* In3AsSe3 [Cm], at 300 K: r²SCAN+rVV10 lattice thermal conductivity κL of an individual 100 nm crystallite along the a axis 1.3 W/m-K, lattice contribution to the thermal conductivity along b within one grain of size 100 nm 2.8 W/m-K, κL along c in a single 100 nm grain 1.2 W/m-K
* ZrTiRu [Imma]: DFT-r2SCAN elastic constant C44 21.2 GPa, elastic constant C55 62.3 GPa, elastic constant C66 56.5 GPa
* C12H10Br2ZnN2O4 [P-1]: rVV10 average volume per atom 11.1 Å3/atom
* MgAl2Te4 [I-4], electron carriers: r²SCAN + spin-orbit coupling S at carrier concentration 1e+18 cm⁻³ and T = 600 K -632 μV K⁻¹, S at carrier concentration 1e+19 cm⁻³ and T = 600 K -435 μV K⁻¹, S at carrier concentration 1e+20 cm⁻³ and T = 600 K -246 μV K⁻¹, S at carrier concentration 1e+21 cm⁻³ and T = 600 K -102 μV K⁻¹
* Y6MoO12 [R-3]: DFT-HSE06 theoretical energy band gap 3.65 eV
* perovskite GdTiO3, (1 0 0) surface plane, 11.2 Å thick film: DFT-PBEsol (remark: doubtful) WF 3.01 eV
* Rb3PoH [R-3m], I_Po defect, 1 of 7 replaced: DFT-HSE06 theoretical E_LUMO − E_HOMO 0.000 eV
* RbGa3 [I-4m2], evaluated at temperature T = 300 K: DFT-r2SCAN κL 1.5 W/m-K, isotopically pure lattice thermal conductivity 1.5 W/m-K, phonon thermal conductivity for a grain size of 100 nm 1.1 W/m-K, thermal diffusivity α (lattice only) 0.94 mm²/s, volumetric specific heat at constant volume 1.62 MJ/(m³ K), heat-capacity-weighted anharmonic linewidth (% of frequency) 2.1
* BaAg2GeSeS3 [Cm], holes: HSE06 + spin-orbit coupling S at carrier concentration 1e+18 cm⁻³ and T = 300 K 407 μV K⁻¹, S at carrier concentration 1e+19 cm⁻³ and T = 300 K 216 μV K⁻¹, S at carrier concentration 1e+20 cm⁻³ and T = 300 K 72 μV K⁻¹, S at carrier concentration 1e+21 cm⁻³ and T = 300 K 32 μV K⁻¹
* Ni15CuGe4 [P4/mmm]: DFT-r2SCAN Vzz(Cu) -0.17 ×10²¹ V/m², EFG asymmetry (Cu) 0.00, magnitude of e²qQ/h at the Cu site 0.909 MHz, highest NQR transition frequency for Cu 0.455 MHz
* α-Tb2S3, Zr_Tb defect, 4c (0.01, 0.25, 0.19): r²SCAN with HSE06 band edges (remark: 4f levels left out) (+/0) charge transition level above the VBM 1.30 eV, donor ionization energy (+/0) 0.02 eV
* ZrTa4Ir5 [P4/mmm]: DFT-r2SCAN spectral position of the reflectivity minimum 730 nm, R at the reflectance dip 38 %
* TlHg2UBr6 [Fm-3m]: r²SCAN+U net spin moment 0.00 Bohr magnetons per atom
* TlUO3 [Pm-3m]: r²SCAN+U Vzz(Tl) 0.00 ×10²¹ V/m², Vzz(U) 0.00 ×10²¹ V/m², Vzz(O) 1.27 ×10²¹ V/m², EFG asymmetry (O) 0.00, magnitude of e²qQ/h at the O site 0.785 MHz, highest NQR transition frequency for O 0.236 MHz
* 4H-SnS2 [P63mc]: r²SCAN+D3(BJ) unit-cell parameter a 3.659 angstrom, lattice parameter c 11.92 angstrom, density ρ 4.393 g/cm3, mean nearest-neighbour distance 2.569 angstrom [lab value: a = 3.647, c = 11.811 Å (4-layer polytype); SnS2 (hexagonal, P-3m1): density 4.51 g/cm³]
* Si0.15625Ge0.84375/Si0.46875Ge0.53125 on Si0.5Ge0.5(001): HSE06 + spin-orbit coupling conduction band offset ΔEc (positive if lower in Si0.15625Ge0.84375) -0.155 eV, valence band offset ΔEv (positive if lower in Si0.46875Ge0.53125) 0.326 eV, theoretical Eg(Si0.15625Ge0.84375) 0.794 eV, theoretical Eg(Si0.46875Ge0.53125) 0.965 eV